{"formula": "C3 Mo1 Nb1 Ta1", "sg": "I4mm", "xc": "PBEsol", "bulk modulus [GPa]": 337}
{"formula": "U2Re2Os", "sg": "Cmcm", "xc": "r2SCAN", "bulk modulus [GPa]": 191}
{"formula": "barium hexafluorotitanate (BaTiF6)", "sg": "R-3m", "xc": "PBEsol", "bulk modulus [GPa]": 58}
{"formula": "Al2 Cu1 Rh1", "sg": "Fm-3m", "xc": "PET-OMat-S (machine-learned potential)", "bulk modulus [GPa]": 152}
{"formula": "SnSiGe2", "sg": "P-4m2", "xc": "PBEsol", "bulk modulus [GPa]": 64}
{"formula": "cesium hafnium iodide (Cs2HfI6)", "sg": "Fm-3m", "xc": "PET-MAD-S 1.6 (machine-learned potential)", "bulk modulus [GPa]": 11}
{"formula": "LaAuZnGe", "sg": "Cmcm", "case": "no spin", "xc": "r2SCAN", "bulk modulus [GPa]": 86}
{"formula": "lithium fluoride (LiF)", "sg": "Fm-3m", "xc": "PBEsol", "bulk modulus [GPa]": 75, "experiment": "bulk modulus 67.1 GPa"}
{"formula": "indium(I) bromide (InBr)", "sg": "Cmcm", "xc": "PET-OMAD-S (machine-learned potential)", "bulk modulus [GPa]": 21}
{"formula": "Ta3 V1", "sg": "Fm-3m", "xc": "PET-OMAD-S (machine-learned potential)", "bulk modulus [GPa]": 171}
{"formula": "C15 HfW2", "xc": "PBEsol", "bulk modulus [GPa]": 237}
{"formula": "NbRuAl2", "sg": "I-4m2", "xc": "PET-OMat-S (machine-learned potential)", "bulk modulus [GPa]": 174}
{"formula": "Tl2C15F2", "sg": "P321", "xc": "r²SCAN+rVV10", "bulk modulus [GPa]": 99}
{"formula": "B2 TaW", "xc": "PBEsol", "bulk modulus [GPa]": 265}
{"formula": "Ge1 Mo1 Si1", "sg": "P4/nmm", "xc": "PET-OMat-S (machine-learned potential)", "bulk modulus [GPa]": 167}
{"formula": "Cu1 Rh1", "sg": "P4/mmm", "xc": "PBEsol", "bulk modulus [GPa]": 220}
{"formula": "zincblende mercury selenide", "sg": "F-43m", "xc": "PBEsol", "bulk modulus [GPa]": 51, "experiment": "bulk modulus 48.3 GPa"}
{"formula": "H4 Li1 Ni3", "sg": "Pm-3m", "xc": "PET-OMAD-S (machine-learned potential)", "bulk modulus [GPa]": 178}
{"formula": "Al1 Ga1 P1 Sb1", "sg": "Pmm2", "case": "-3.6% uniaxial strain parallel to [010]", "xc": "PBEsol", "bulk modulus [GPa]": 71}
{"formula": "F3 H1 Na4", "sg": "Pm-3m", "xc": "PBEsol", "bulk modulus [GPa]": 43}
{"formula": "C2 Hf1 Nb1", "sg": "P-3m1", "xc": "SevenNet-l3i5 (machine-learned potential)", "bulk modulus [GPa]": 258}
{"formula": "Ba1 Bi1 Cs1", "sg": "P-62m", "xc": "r²SCAN+rVV10", "bulk modulus [GPa]": 18}
{"formula": "B6 Ni2 Ta1 V1", "sg": "Amm2", "xc": "r2SCAN", "bulk modulus [GPa]": 289}
{"formula": "ScAlRh2", "sg": "P4/mmm", "xc": "PET-OMAD-S (machine-learned potential)", "bulk modulus [GPa]": 167}
{"formula": "In2GaAs3", "sg": "P3m1", "xc": "PET-MAD-S 1.6 (machine-learned potential)", "bulk modulus [GPa]": 57}
{"formula": "TiV2B2", "sg": "Pmc21", "xc": "r2SCAN", "bulk modulus [GPa]": 237}
{"formula": "ReCoSi", "sg": "Cmcm", "xc": "r2SCAN", "bulk modulus [GPa]": 322}
{"formula": "BN", "sg": "P-6m2", "case": "+3% biaxial strain in the (0001) plane", "xc": "rev-vdW-DF2", "bulk modulus [GPa]": 105, "experiment": "BN (zincblende, F-43m): bulk modulus 387 GPa (X-ray diffraction under pressure)"}
{"formula": "C54 titanium disilicide", "sg": "Fddd", "case": "at a pressure of 12 GPa", "xc": "PET-OMAD-S (machine-learned potential)", "bulk modulus [GPa]": 192, "experiment": "TiSi2 (Fddd) at ambient pressure: bulk modulus 148.9 GPa (single crystal, Hill average of Nakamura's measured elastic constants)"}
{"formula": "C1 N1 V2", "sg": "P4/mmm", "case": "nonmagnetic calculation", "xc": "r2SCAN", "bulk modulus [GPa]": 331}
{"formula": "tungsten monoboride (WB)", "sg": "Fm-3m", "xc": "r2SCAN", "bulk modulus [GPa]": 319, "experiment": "WB (I41/amd): bulk modulus 381 GPa (powder, radial X-ray diffraction in a diamond anvil cell to 36 GPa)"}
{"formula": "chalcopyrite Ga0.5Al0.5As", "sg": "I-42d", "xc": "PBEsol", "bulk modulus [GPa]": 71}